Simulation summary

| compound | symmetry | case | measured | theory | remark | result |
|---|---|---|---|---|---|---|
| Nb<sub>2</sub>CrMn | #225 | - | - | DFT-r2SCAN | - | magnetisation 0.14 T; spin polarisation at Fermi level -56 % |
| TaWRh<sub>4</sub>Ni<sub>2</sub> | #38 | 3:3 superlattice | - | DFT-r2SCAN | - | mean distance from W to its 12 nearest neighbours 2.666 Å |
| FeCo<sub>6</sub> | #12 | - | - | DFT-r2SCAN | - | states at the Fermi level per eV per atom of its element (Fe 3d) 0.40; states at the Fermi level per eV per atom of its element (Co 3d) 0.82 |
| Ga<sub>7</sub>NAs<sub>6</sub> | #160 | at the lattice parameters of In<sub>7</sub>NAs<sub>6</sub> | - | DFT-r2SCAN | - | mean distance to the nearest neighbour 2.506 Å; mean distance from the Ga site to its first shell of neighbours 2.580 Å |
| Sc<sub>3</sub>Mg<sub>2</sub>Hf<sub>2</sub> | #65 | - | - | DFT-r2SCAN | - | volume 23 Å³/atom |
| CuWO<sub>4</sub> | #2 | - | - | r²SCAN shifted to the HSE06 gap | - | onset of direct absorption at 1 per μm 3.85 eV; theoretical onset above band gap 0.16 eV; onset of direct absorption at 10 per μm 3.92 eV; direct absorption at 589 nm 0.00 per μm; efficiency of an ideal solar cell 0.5 μm thick by direct absorption 0.2 % |
| Ca<sub>4</sub>AuSn<sub>3</sub>(001) surface | #123 | terminated by a half layer of Ca over Au | - | DFT-r2SCAN | - | work function 2.5 eV |
| KCuRuF<sub>6</sub> | #5 | - | - | DFT-r2SCAN | - | energy above hull 52 meV/atom; cohesive energy 3.95 eV/atom; density 3.69 g/cm³ |
| Bi3ScS6 | R-3 | (11-20) surface | - | r²SCAN+rVV10 | - | surface ionization energy 5.6 eV |
| CoIn2 | I4/mcm | - | - | DFT-HSE06 | doubtful | bulk modulus 103 GPa |
| Na4Ca4As3P | P-43m | - | - | DFT-r2SCAN | - | density 2.593 g/cm³; mean distance to the nearest neighbour 2.961 Å; lattice constant a 6.878 Å; mean distance from P to its 8 nearest neighbours 2.959 Å; mean distance from As to its 8 nearest neighbours 2.985 Å |
| Mg<sub>6</sub>InSn<sub>5</sub> | #71 | - | - | DFT-r2SCAN | - | absorption of a small sphere in water (400 to 700 nm) 9.1 μm²/μm³; absorption of a small sphere in water (700 to 1350 nm) 3.4 μm²/μm³ |
| tetragonal perovskite PbTiO<sub>3</sub> | - | under biaxial strain of +1.5% in the (110) plane | unstrained PbTiO3 (P4mm): volume 12.67 Å³/atom (158 K, diffraction) | DFT-HSE06 | doubtful: it relaxed to a cell whose proportions differ from the given one's by over 8% | volume 14 Å³/atom |
| YTaGe | P4/nmm | - | - | HISS | - | volume 21 Å³/atom |
| Ca<sub>2</sub>Sc<sub>3</sub>Sn<sub>4</sub> | #14 | - | - | DFT-r2SCAN | - | bulk modulus 60 GPa |
| amorphous Be0.9Hf0.1O1.1 on Si | - | - | - | dielectric-dependent PBE0 | a learned potential made the glass; this method failed its lab check | theoretical insulator gap 7.663 eV |
| Tl<sub>2</sub>Sr<sub>3</sub>Mn<sub>4</sub>O<sub>12</sub> | #12 | - | - | DFT-HSE06 | - | theoretical band gap 2.6 eV |
| ScHfSb(100) surface | #129 | terminated by ScHfSb over ScHfSb | - | DFT-r2SCAN | - | tensile surface stress averaged over directions 2.2 N/m |
| Sn<sub>2</sub>P<sub>2</sub>S<sub>6</sub> | #7 | - | - | DFT-r2SCAN | - | energy of formation -0.4 eV/atom |
| AgIrF<sub>6</sub> | #12 | - | - | DFT-r2SCAN | - | field gradient Vzz (Ag) 5.67 ×10²¹ V/m² |
| ScAlO<sub>3</sub> | #155 | - | - | MS1 | - | energy of formation -3.4 eV/atom |
| Ni<sub>2</sub>V<sub>2</sub>O<sub>7</sub> | #12 | - | - | r²SCAN+U and HSE06 | - | highest polar longitudinal frequency 1045 cm-1 |
| Mn<sub>3</sub>(AsO<sub>4</sub>)<sub>2</sub> | #14 | - | - | r²SCAN+U | - | mean Bader basin volume (Mn) 11.1 Å³; mean Bader basin volume (As) 7.6 Å³; mean Bader basin volume (O) 15.2 Å³ |
| Nb<sub>8</sub>Fe | #69 | - | - | DFT-HSE06 | - | density of states within about 0.2 eV of the Fermi level 0.785 states/eV per atom |